First-principles data

- ScZrP (P-3m1): r2SCAN largest atomic magnetic moment 0.20 μ_B, magnetization 0.06 T, magnitude of the spin polarization at the Fermi level 58 %, magnetic energy difference ΔE = E_other − EFM (lowest-energy other order) 1.8 meV per magnetic atom
- pyrochroite Mn(OH)2 (P-3m1): r2SCAN largest atomic magnetic moment 4.26 μ_B, magnetization 0.00 T, magnetic energy difference ΔE = E_other − EFM (lowest-energy other order) -9 meV per magnetic atom [measured: ordered moment 4.95 μB (for Mn, at a low temperature)]